DFT results

* HgScTe in P4/nmm, no. 129: DFT-r2SCAN theoretical bandgap energy 0.00 eV
* Cd2HgMgS4 in Pmm2, no. 25: DFT-HSE06 volume 24.9 A^3/atom
* AuTi3N2 in P6_3/mmc, no. 194: DFT-r2SCAN colour parameter L* 80, redness (a*) 1, b* coordinate in CIELAB colour space -2, metric chroma C*ab 3
* La6Ge3SeS2 in C2/m, no. 12: r2SCAN+rVV10 PDOS(EF) of lanthanum 5d orbitals per eV per atom of La 0.15, PDOS(EF) of lanthanum 4f orbitals per eV per atom of La 0.037, PDOS(EF) of germanium 4s orbitals per eV per atom of Ge 0.00, PDOS(EF) of germanium 4p orbitals per eV per atom of Ge 0.31, PDOS(EF) of selenium 4p orbitals per eV per atom of Se 0.046, PDOS(EF) of sulfur 3p orbitals per eV per atom of S 0.042
* Sc3ZnC in Imma: DFT-r2SCAN Drude plasma frequency 2.05 eV, RMS Fermi velocity 1.80 ×10⁵ m/s, resistivity–mean free path product (ρλ) 23.9 ×10⁻¹⁶ Ω m², minimum plasma energy ħω_p 1.64 eV, largest principal value of ωp 2.36 eV, resistivity–mean free path product along the best axis 17.3 ×10⁻¹⁶ Ω m²
* Sr2Al3Ge in Pmm2, no. 25: DFT-PBEsol formation energy per atom -0.36 eV atom⁻¹
* Pb in Fm-3m, (111) surface: DFT-r2SCAN work function φ 3.59 eV [observed: work function 3.8 eV ((111) face, 78 K, constant-current STS of field emission resonances)]
* MnSn2Te4 in C2/m, no. 12, for T = 300 K: r2SCAN+rVV10 single-grain lattice thermal conductivity κl (a axis, 100 nm grain) 0.74 W/m·K, phonon thermal conductivity in the b direction inside one 100 nm grain 1.0 W/m·K, intragranular κ_lat along the c axis (grain size 100 nm) 0.66 W/m·K
* beta-yttrium(III) fluoride, for T = 300 K: DFT-r2SCAN cubic anharmonic force as a percentage of the harmonic force at classical thermal displacements 15, Γ_4ph as a percentage of Γ_total for heat-carrying phonons 6, percentage contribution of tunneling to thermal conductivity 12
* (001)-oriented layered antiperovskite Na4OI2 surface, top layer I, then Na, from the bulk band edges: DFT-r2SCAN surface ionization potential (IP) 4.75 eV
* ZrVSi in P4/nmm, no. 129: DFT-r2SCAN (remark: the magnetic order is undecided) total magnetic moment per atom 0.00 Bohr magnetons per atom
* Zn4O(AsO4)2 in P21/c, O vacancy, site 4e at 0.49 0.17 0.01, in the growth that favours it most: r2SCAN with HSE06 band edges (remark: further charges may be stable) formation energy at the VBM for charge state +2 -3.07 eV, formation energy at the VBM for charge state +1 0.04 eV, formation energy at the VBM for charge state 0 2.24 eV
* ZrTi3Si3Ge in Pm, +3.6% shear strain between [100] and [010]: DFT-PBEsol average DOS within approximately ±0.2 eV of the Fermi level 0.379 states/eV per atom, E(ε) − E(0) 5.246 meV atom⁻¹, shear stress component 2.977 GPa
* MgRhSi2 in Cmcm, (010) surface, 13.4 Å film: DFT-HSE06 work function φ 3.72 eV
* Pt5AgP in P4/mmm, no. 123: PBEsol+SOC ħω_ph at 50% of cumulative ρ(77 K) 10 meV
* Ruddlesden–Popper Nd2Ti2O5S2: r2SCAN+SOC (remark: The undoped crystal's own electrons and holes change the coefficient by 10 μV/K or more up to 10¹⁸ per cm³ at 900 K, and the second set's often at heavier doping and lower temperature too. Those values hang on the gap, and on giving electrons and holes the same relaxation time. r2SCAN usually makes a gap too narrow. In the DFT code and without spin-orbit coupling, HSE06 gives these bands a gap of 2.02 eV) intrinsic Seebeck coefficient at 600 K with DOS scattering 345 μV K⁻¹, intrinsic Seebeck coefficient at 900 K with DOS scattering 75 μV K⁻¹